DFT results

[r2SCAN] intermetallic Au₆ZnGa₂ (C2/m): formation enthalpy = -0.09 eV atom⁻¹
[RPA] orthorhombic PtSi, on the r2SCAN structure: formation enthalpy = -0.62 eV atom⁻¹ [measured: formation enthalpy -120 kJ/mol (298.15 K)]
[PBEsol] intermetallic Fr₃RbAg₄ (Pmmm): formation enthalpy = 0.25 eV atom⁻¹
[r2SCAN] barium strontium uranium oxide (Ba₂SrUO₆) (P2₁/c): formation enthalpy = -3.35 eV atom⁻¹ [measured: Ba2SrUO6 (perovskite type): formation enthalpy -3257.3 kJ/mol (298.15 K, solution calorimetry)]
[PET-OMat-S (machine-learned potential)] Cu2HfSe3 (C2/m): formation enthalpy = -0.73 eV atom⁻¹
[r2SCAN] ClO₂RaSb (Cmcm): formation enthalpy = -2.27 eV atom⁻¹
[r2SCAN+SOC] intermetallic Pd₂AgSn₂ (P3̄m1): formation enthalpy = -0.36 eV atom⁻¹
[r2SCAN] Ba₈P₃Sb (Amm2): formation enthalpy = -0.97 eV atom⁻¹
[optPBE-vdW] intermetallic Ti₂FeCo₉ (P4/mmm) (remark: doubtful: it includes the strain energy of another functional's geometry): formation enthalpy = -0.16 eV atom⁻¹
[SCAN+rVV10] Cl₃H₄PPb (R3): formation enthalpy = -0.65 eV atom⁻¹
[N12] intermetallic Ti₂Co (I4/mmm): formation enthalpy = -0.30 eV atom⁻¹
[PBEsol] strontium cobalt nickel fluoride (SrCo₂NiF₈) (P2/m) (remark: not the ground state): formation enthalpy = -2.13 eV atom⁻¹
[vdW-DF3-opt2] kieserite-type FeSO₄·H₂O: formation enthalpy = -1.25 eV atom⁻¹ [measured: formation enthalpy -1243 kJ/mol for FeH2SO5 (298.15 K, compiled experimental value)]
[r2SCAN] Sr3Ru2Ge7 (Cmmm): formation enthalpy = -0.39 eV atom⁻¹
[r2SCAN+rVV10] C10H10Au2Cl2N2O2 (P-1): formation enthalpy = -0.18 eV atom⁻¹
[r2SCAN+rVV10] Ge₄Se₉ (Pca2₁): formation enthalpy = -0.27 eV atom⁻¹
[rSCAN] intermetallic Cr₈Ir (I4/mmm) (remark: doubtful: it includes the strain energy of another functional's geometry): formation enthalpy = 0.25 eV atom⁻¹
[PET-OMat-S (machine-learned potential)] intermetallic Pd₃Co₂In₂ (C2/m): formation enthalpy = -0.17 eV atom⁻¹
[PBEsol] Sr2SnS3 (C2/c): formation enthalpy = -1.62 eV atom⁻¹
[PBEsol] Al₃As₅BIn (R3m): formation enthalpy = -0.13 eV atom⁻¹
[r2SCAN] sodium zirconium fluoride (Na₅Zr₂F₁₃) (C2/m): formation enthalpy = -3.59 eV atom⁻¹
[HSE06] intermetallic Ir₂PdSn₄ (R3̄m) (remark: doubtful: it includes the strain energy of another functional's geometry): formation enthalpy = -0.41 eV atom⁻¹
[PET-MAD-S 1.6 (machine-learned potential)] intermetallic Ba₂AgCu₂ (R3̄m): formation enthalpy = -0.04 eV atom⁻¹
[r2SCAN] yttrium magnesium protactinium sulfide (YMg₂PaS₆) (R3): formation enthalpy = -1.85 eV atom⁻¹
[r2SCAN+rVV10] Sc9Mg3O2 (P-3m1): formation enthalpy = -0.93 eV atom⁻¹
[HSE06] Ca2ZnSO6 (R-3): formation enthalpy = -1.96 eV atom⁻¹
[PET-OMat-S (machine-learned potential)] intermetallic IrCo₃Ag₃Cu (P4̄m2): formation enthalpy = 0.40 eV atom⁻¹
[r2SCAN+rVV10] hafnium niobium tungsten oxide (HfNb₂WO₁₀) (P4mm): formation enthalpy = -2.83 eV atom⁻¹
[LDA] ReSe₂Te₄W₂ (P3m1) (remark: doubtful: it includes the strain energy of another functional's geometry): formation enthalpy = -0.08 eV atom⁻¹
[PET-OMAD-S (machine-learned potential)] CrB-type VB (Cmcm): formation enthalpy = -0.90 eV atom⁻¹ [measured: formation enthalpy -138.49 kJ/mol (298 K)]
[r2SCAN] rubidium rhodium oxide (Rb₄RhO₅) (I4): formation enthalpy = -1.21 eV atom⁻¹
[HSE06] calcium bismuth oxide (CaBiO₃) (R3̄): formation enthalpy = -1.82 eV atom⁻¹